Simulation summary

compound	space group	system	method	remark	result	measured
silver orthothiophosphate (Ag₃PS₄)	Pmn2₁	Zr_Ag defect (site 1 of 2), 1 out of 12	DFT-PBEsol	doubtful: the moment doesn't fit the electron count, so bands are partly filled on this k-mesh	calculated largest gap near E_F 0.523 eV; calculated HOMO-LUMO energy gap ΔE_HL 0.000 eV	undoped Ag3PS4 (Pmn21): band gap = 2.43 eV (powder, diffuse reflectance)
SrPt3O4	Pm-3n	-	DFT (r2SCAN)	-	elastic constant C11 281 GPa; elastic constant C12 157 GPa; elastic constant C44 76.3 GPa	-
Nb3Mo13	Pm-3m	-	DFT (r2SCAN)	-	interband contribution to ε_2 at 3 eV 22; interband contribution to ε_2 at 5 eV 21	-
Pd₆ScY	P4/mmm	-	DFT (r2SCAN)	-	atomic volume 16 A^3/atom	-
C₁₂H₁₂DyNaO₁₂	C222₁	-	r2SCAN+rVV10	-	hole effective mass along the c axis 1.0 m_0	-
R-3m RbTmO2(10-14) on P63mc CdS(11-20)	-	-	r2SCAN+rVV10	-	separation work 0.66 J/m^2; shortest nearest-neighbor distance across the interface 2.18 Å; interfacial dipole -1.95 eV	-
Mg₄TeSe₃	P4̄3m	(211) face	r2SCAN+rVV10	-	surface energy 0.8 J/m^2	-
Y₂RbCsSe₄	P6̄m2	-	hybrid DFT (HSE06)	-	electron band mass 0.51 m_0	-
a-Al₂O₃	-	Sc_Al defect	hybrid DFT (HSE06)	this method failed its lab check; a learned potential made the glass; the carrier often lies away from the defect	standard deviation of the (+1/0) trap level above E_V among sites 0.24 eV	-
Ni₆FeHf	P4/mmm	-	PBEsol+SOC	-	density of states within about 0.2 eV of the Fermi energy 0.553 states/eV per atom; maximum local spin moment 2.978 Bohr magnetons; max. abs. orbital moment on a single atom 0.060 Bohr magnetons	-
Fe₃Ge	Pm3̄m	-	DFT (r2SCAN)	-	shear modulus G 74.0 GPa; elastic modulus (E) 194 GPa; Poisson's ratio (μ) 0.31; mass per unit volume 8.11 g/cm3; bulk modulus (K) 170 GPa; A^U 1.4	-
Ta₂HfN	P4/nmm	under 2 GPa	PET-OMat-S (machine-learned potential)	-	lowest zone-centre optic mode frequency (negative when imaginary) 74.14 cm-1	-